Simulation summary

strontium tungsten nitride SrWN3 [No. 1], n-type conduction / r2SCAN with spin–orbit coupling (remark: The undoped crystal's own electrons and holes change the coefficient by 10 μV/K or more up to 10¹⁸ per cm³ at 900 K, and the second set's often at heavier doping and lower temperature too. Those values hang on the gap, and on giving electrons and holes the same relaxation time. r2SCAN usually makes a gap too narrow. HSE06 gives these bands a gap of 1.92 eV) / highest power factor over relaxation time (300 K): 12 ×10¹⁰ W/(m K² s) / highest power factor over relaxation time (600 K): 24 ×10¹⁰ W/(m K² s) / highest power factor over relaxation time (900 K): 34 ×10¹⁰ W/(m K² s)
cubic Si(111) on top of monoclinic MgMoO4(110) / r2SCAN+rVV10 with HSE06 band edges / valence offset (film less substrate): 3.98 eV
intermetallic Sr2PdCuGa4 [No. 38] / r²SCAN / colour CIELAB (L*): 74 / colour CIELAB (a*): 7 / colour CIELAB (b*): 0.00 / colour CIELAB (C*): 7
Ca2ZrSi4O12 [No. 11], at 300 K / r²SCAN / lattice thermal conductivity: 1.9 W/(m K) / isotopically pure lattice thermal conductivity: 1.9 W/(m K) / lattice thermal conductivity in 100 nm grains: 1.7 W/(m K) / lattice thermal diffusivity: 0.93 mm²/s / isochoric heat capacity: 2.07 MJ/(m³ K) / heat capacity weighted anharmonic linewidth percent of frequency: 4.6
amorphous Si21.8Al14.5O60.5N3.2 / r2SCAN+rVV10 (remark: a learned potential made the glass) / electronic dielectric constant: 2.41 / static dielectric constant: 5.27
ruthenium copper oxide RuCuO3 [No. 47] / GGA-PBEsol (remark: without LO-TO splitting) / highest zone-center phonon: 948 cm-1
Fm-3m Ag(110) on Pnma La2TiO5(001), fit 2 / r2SCAN+rVV10 (remark: this method failed a lab check: work of separation) / work of separation: 0.965 J/m²
lithium strontium ruthenium oxide LiSr3RuO6 [No. 167] / r²SCAN / magnetic moment: 0.00 μB/atom
La3NbO4Se2F2 [No. 62] / r2SCAN shifted to the HSE06 gap / theoretical onset above band gap: 0.55 eV / onset of direct absorption at 10 per μm: 3.73 eV / direct absorption at 589 nm: 0.00 per μm / efficiency of an ideal solar cell 0.5 μm thick by direct absorption: 3.3 %
Sr2AgAuBi2 [Cm] / GGA-PBEsol / volume: 28.3 Å³/atom
LaPtSbO6 [P312], at 600 K / r²SCAN / frequency below which heat is carried (50%): 66 cm-1 / frequency below which heat is carried (90%): 172 cm-1
calcium scandium platinum silicide Ca2ScPt7Si3 [No. 119] / r²SCAN / shear modulus: 57.1 GPa / Young's modulus: 152 GPa / Poisson ratio: 0.33 / density: 11.5 g/cm³ / hydrostatic bulk modulus: 153 GPa / universal anisotropy index: 0.12
intermetallic Mn2AlZn [No. 123] / LAK / density of states within about 0.2 eV of the Fermi level: 0.485 states/eV per atom / mean Fermi velocity: 5.616 10⁵ m/s / spin polarisation near the Fermi level: -42.99 % / largest spin moment on one atom: 3.873 μB
hilgardite-3A (Ca2B5O9Cl·H2O) [P1] / r²SCAN / distance to the next valence band: 0.03 eV
lithium yttrium plutonium sulfide Li3Y2PuS6 [No. 12] / r2SCAN shifted to the HSE06 gap / refractive index at 589 nm (nearly perpendicular to the ab plane): 2.25 / refractive index at 589 nm (along b): 2.42 / refractive index at 589 nm (at 6° from a): 2.42
NdTe3 [Cmcm], (010) surface, ending in 2 Te over Nd / r2SCAN+rVV10 / outer atoms move out from slab middle (Te): 0.01 Å
actinium ruthenium oxide Ac2RuO6 [No. 14] / r²SCAN / volume: 15.6 Å³/atom
BaCuScTe2S [No. 63] / r2SCAN+rVV10 / field gradient Vzz (Ba): 3.99 ×10²¹ V/m² / field gradient's asymmetry (Ba): 0.21 / quadrupole coupling size (Ba): 22.8 MHz / highest NQR line (Ba): 11.5 MHz / field gradient Vzz (Cu): -1.57 ×10²¹ V/m² / field gradient's asymmetry (Cu): 0.31
Ba2NiZn3Ge4 [P-4m2] / r²SCAN / reflectance (450 nm): 46 % / reflectance (550 nm): 53 % / reflectance (633 nm): 48 % / reflectance (650 nm): 48 %
Cs2ZnGe3Te8 [No. 19], on the r2SCAN+rVV10 structure / G0W0 from HSE06 / theoretical band gap: 1.56 eV [expt.: band gap 1.07 eV (orthorhombic)]
hexagonal ScB2(0001)/monoclinic ZnAs2(010) stack / r2SCAN+rVV10 / shortest distance across: 2.58 Å / interface dipole: -0.96 eV
ordered MgAl1.5Ga0.5O4 [No. 166] / RPA@r2SCAN / formation energy: -3.12 eV/atom
BaAs2O6 [No. 15], -1.5% uniaxial strain along [001] / r²SCAN / electron effective mass: 0.49 m_e
yttrium rhodium oxide Y3RhO6 [No. 148] / HSE / electronic permittivity: 4.18 / refractive index: 2.04 / birefringence: 0.062 / reflectance below the gap: 0.118 / electronic polarisability: 16.8 Å³ per formula unit
Cu2HgSnSe2S2 [No. 42], n-type conduction / HSE06 with spin–orbit coupling / highest power factor over relaxation time (with a coefficient of at least 100 microvolt per K, 600 K): 3.2 ×10¹⁰ W/(m K² s) / highest power factor over relaxation time (with a coefficient of at least 100 microvolt per K, 900 K): 6.7 ×10¹⁰ W/(m K² s)
Ru2AgCu3 [Amm2], at 6 GPa / GGA-PBEsol / lowest optical phonon at the zone centre (negative if imaginary): 68.40 cm⁻¹
intermetallic Ba3Zn2Ga4 [No. 12] / r²SCAN / formation energy: -0.43 eV/atom
intermetallic V3Ag [No. 223] / WC / density of states within about 0.2 eV of the Fermi level: 1.578 states/eV per atom / spin polarisation near the Fermi level: 15.91 % / largest spin moment on one atom: 0.241 μB
intermetallic Rh2Cu3Pt3 [No. 21] / r²SCAN / density of states within about 0.2 eV of the Fermi level: 1.139 states/eV per atom
dysprosium gallium sulfide Dy3GaS6 [No. 36] / r²SCAN (remark: 4f levels left out) / theoretical least direct gap: 2.50 eV [expt.: band gap 2.8 eV (powder, optical absorption edge)]
platinum titanium oxide PtTiO4 [No. 109], at 300 K / r²SCAN / lattice thermal conductivity: 14 W/(m K) / isotopically pure lattice thermal conductivity: 14 W/(m K) / lattice thermal conductivity in 100 nm grains: 8.6 W/(m K) / lattice thermal diffusivity: 5.1 mm²/s / isochoric heat capacity: 2.81 MJ/(m³ K) / heat capacity weighted anharmonic linewidth percent of frequency: 1.5
tungsten nickel phosphide WNiP2 [No. 194] / r²SCAN / wavelength (dip in reflectance): 740 nm / reflectance (dip in reflectance): 45 %